DFT results

Task: estimate the r2SCAN result for hexagonal YMgTl (space group P6̄2m).
Answer: elastic tensor component C11 110 GPa, elastic tensor component C12 26.9 GPa, elastic tensor component C13 38.8 GPa, elastic tensor component C33 110 GPa and elastic tensor component C44 56.8 GPa

Q: What does r2SCAN shifted to the HSE06 gap give for CuMgPdO4 (space group Imma)?
A: The refractive index at 589 nm for light polarized along a is 2.46, the refractive index for 589 nm light polarised parallel to the b-axis is 2.53 and the n (E ∥ c, λ = 589 nm) is 2.51.

Task: estimate the r2SCAN result for rhombohedral MnCu₄Zn₃ (space group R3̄m) (remark: metallic, and in good metals electrons carry most of the heat).
Answer: B/G 3.37, longitudinal speed of sound 4.65 km/s, sound velocity vT (shear mode) 2.14 km/s, Debye-averaged speed of sound 2.41 km/s, Debye temp. 309 K and minimum lattice contribution to the thermal conductivity 0.92 W/m·K

Task: estimate the r2SCAN result for the (001) surface of Hg2CdZnS4 (space group I-42m) (ending in half a plane of Hg over 2 S).
Answer: perpendicular relaxation of the outermost mercury atoms away from the slab's central plane -1.18 Å

Q: What does r2SCAN+rVV10 give for orthorhombic PbSF (space group Cmce)?
A: The zz component of the F electric-field-gradient tensor in its principal axis system is -0.35 ×10²¹ V/m² and the EFG asymmetry (F) is 0.08.

Q: What does HSE06 give for monoclinic Eu₂FeVO₆ (space group P2₁/c)?
A: The largest sphere-integrated Eu moment magnitude is 6.25 Bohr magnetons, the largest sphere-integrated Fe moment magnitude is 3.98 Bohr magnetons, the largest sphere-integrated V moment magnitude is 0.83 Bohr magnetons and the largest sphere-integrated O moment magnitude is 0.12 Bohr magnetons.

Task: estimate the r2SCAN result for orthorhombic Cu₂SiSe₂S (space group Cmc2₁).
Answer: centre of the most intense infrared absorption band 369 1/cm, integrated IR intensity (strongest peak) 570 km/mol, total infrared intensity 1586 km/mol and highest LO frequency of the IR-active modes 464 1/cm

Q: What does HSE06+SOC give for orthorhombic SrMgSn (space group Pnma)?
A: The Seebeck coefficient Sc of the undoped material at 300 K is -20 μV/K, the Seebeck coefficient Sc of the undoped material at 600 K is -31 μV/K and the Seebeck coefficient Sc of the undoped material at 900 K is -26 μV/K.

Task: estimate the r2SCAN result for tetragonal YTeF (space group P4/nmm).
Answer: E(VB) − E(VB−1) 0.00 eV

Q: What does r2SCAN shifted to the HSE06 gap give for monoclinic TlBa₂NpO₆ (space group C2/m)?
A: The zero-frequency electronic refractive index is 2.17, the optical dielectric constant is 4.71, the refractive index at a wavelength of 589 nm is 2.29, the optical anisotropy Δn in the long-wavelength limit is 0.038, the birefringence at 589 nm is 0.049 and the direct absorption edge (α = 1 μm⁻¹) is 2.51 eV.

Task: estimate the r2SCAN result for orthorhombic LaPt₂Al₄ (space group Pnma).
Answer: nearest-neighbour bond length d(Pt–Al) 2.45 Å and nearest-neighbour bond length d(La–Al) 3.29 Å

Task: estimate the PBEsol result for orthorhombic Rb₃Li₂I₅ (space group Imm2) (at the lattice parameters of Cs₃Li₂I₅).
Answer: softest optical mode frequency at q = 0 (negative if unstable) 15.65 1/cm, average electronic part of the relative permittivity 3.261 and long-wavelength refractive index n∞ averaged over polarisation directions 1.806

Task: estimate the r2SCAN+rVV10 result for Pr3CuN3 (space group P4/mmm).
Answer: incompressibility 132 GPa

Q: What does G0W0 from r2SCAN (with r2SCAN's spin-orbit coupling added) give for triclinic Lu₄Hf₃O₁₂ (space group P1̄)?
A: The computed G₀W₀+SOC gap difference Eg(direct) − Eg(fundamental) is 0.03 eV.

Task: estimate the PBEsol result for scheelite-type yttrium vanadate.
Answer: softest optical mode frequency at q = 0 (negative if unstable) 148.3 1/cm, Tr(κL)/3 at 300 K 6.617 W/m·K, lattice contribution to the thermal conductivity normal to the c axis at 300 K 6.993 W/m·K, κL,c(300 K) 5.864 W/m·K and average κL at 300 K (isotopically pure) 6.619 W/m·K
Experimentally, YVO4 (I41/amd) has a thermal conductivity of 12.1 W/(m K) (along c, 295 K, quasi-one-dimensional flash method), a thermal conductivity of 8.9 W/(m K) (in the basal plane, 295 K, quasi-one-dimensional flash method) and a thermal conductivity of 9.5 W/(m K) (single crystal, along c, undoped, approximate literature average).

Q: What does r2SCAN+rVV10 give for BaAgSeI (space group R-3m)?
A: The zz component of the Se electric-field-gradient tensor in its principal axis system is -3.01 ×10²¹ V/m², the EFG asymmetry (Se) is 0.00, the zz component of the I electric-field-gradient tensor in its principal axis system is 3.93 ×10²¹ V/m², the EFG asymmetry (I) is 0.00, the magnitude of CQ(I) is 65.4 MHz and the highest ν_NQR(I) is 19.6 MHz.

Task: estimate the r2SCAN result for orthorhombic ScFe₂Si₂ (space group Pbcm).
Answer: shear modulus G 114 GPa, elastic modulus 272 GPa, Poisson ratio 0.19, mass per unit volume 5.37 g/cm^3, bulk modulus (K) 146 GPa and universal anisotropy factor AU 0.25

Q: What does PBEsol give for the (010) surface of monoclinic SrRh₂Bi₂ (space group P2₁/m) (4.7-Å-thick slab)?
A: The electron work function is 3.40 eV.

Q: What does r2SCAN+rVV10 shifted to the HSE06 gap give for triclinic SbPS (space group P1)?
A: The RI at 589 nm (vibration direction 34° from a) is 3.62, the refractive index (589 nm, 37° from c) is 3.78 and the refractive index at 589 nm in a direction 4° from the b axis is 4.56.

Task: estimate the r2SCAN result for the (201) surface of Ta4GaB (space group P4/nbm).
Answer: electron work function 3.93 eV

Task: estimate the r2SCAN result for CsNO3 (space group R3m).
Answer: electronic dielectric permittivity εel (r2SCAN meta-GGA) 2.38

Task: estimate the r2SCAN+rVV10 result for hexagonal Cs₃K₃Te₄Se₂ (space group P6̄2m).
Answer: convex hull distance ΔE_hull 68 meV atom⁻¹, cohesion energy 2.74 eV/atom, mass per unit volume 3.67 g/cm^3 and formation energy with SOC -1.028 eV/atom

Q: What does r2SCAN give for rhombohedral BaIrNiGa (space group R3m)?
A: The ab-plane ρ × λ is 25.98 10⁻¹⁶ Ω m² and the ρλ along the c-axis is 133.6 10⁻¹⁶ Ω m².

Q: What does r2SCAN give for tetragonal Hf₂TiFe₃ (space group P4/mmm)?
A: The reflectance at a wavelength of 450 nm is 55 %, the reflectance at a wavelength of 550 nm is 53 %, the reflectance at a wavelength of 633 nm is 51 % and the reflectance at a wavelength of 650 nm is 51 %.

Q: What does r2SCAN+rVV10 give for orthorhombic Ba₂InGaS₅ (space group Cmc2₁)?
A: The formation enthalpy is -1.60 eV/atom.

Task: estimate the r2SCAN+rVV10 result for NH4CdPO4·H2O (space group Pnma).
Answer: rate of change of the band gap with pressure 72.2 meV/GPa, computed derivative of the band gap with respect to ln V -3.58 eV, computed V(∂Eg^dir/∂V) -3.71 eV and bulk modulus (K) 49.6 GPa

Q: What does r2SCAN shifted to the HSE06 gap give for triclinic Na₃Np₂NbN₆ (space group P1̄)?
A: The computed absorption onset relative to the band gap is 0.03 eV, the direct absorption edge (α = 10 μm⁻¹) is 1.06 eV, the α_direct at λ = 589 nm is 8.2 per μm and the η_max of an ideal 0.5 μm thick solar cell (direct transitions only) is 30.5 %.

Q: What does r2SCAN give for CaCu4SbAs (space group Cmmm)?
A: The density of states N(E) averaged over approximately EF ± 0.4 eV is 0.217 states/eV per atom.

Task: estimate the r2SCAN result for Nb2O5 (space group P21/c).
Answer: volume 12.5 A^3/atom
Experimentally, Nb2O5 (C2/c) has a volume of 11.91 Å³/atom (diffraction).

Task: estimate the r2SCAN result for hexagonal YNi₂Cd (space group P6₃/mmc).
Answer: density of states N(E) averaged over approximately EF ± 0.2 eV 0.535 states/eV per atom

Q: What does r2SCAN+U give for orthorhombic Ba₄Mn₂O₇ (space group Cmce)?
A: The rate of change of the band gap with pressure is 3.2 meV/GPa, the computed derivative of the band gap with respect to ln V is -0.31 eV, the computed V(∂Eg^dir/∂V) is -0.28 eV, the d ln M/d ln V is 0.20 and the bulk modulus (K) is 94.5 GPa.

Q: What does r2SCAN give for orthorhombic TbMnSi (space group Pnma)?
A: The intraband plasma frequency is 1.83 eV, the √⟨v_F²⟩ is 1.86 ×10⁵ m/s, the interconnect figure of merit ρλ is 29.4 ×10⁻¹⁶ Ω m², the minimum plasma energy ħω_p is 1.47 eV, the ωp,max is 2.16 eV and the ρ × λ (best axis) is 21.4 ×10⁻¹⁶ Ω m².